First-principles data

When Sr3TeO6 in P21/c, #14 is calculated with a hybrid's calculation of manganese's light (HSE06 ΔSCF on r²SCAN+U's structure, scaled to measurement), the photon energy of Mn(II) emission is 2.327 eV.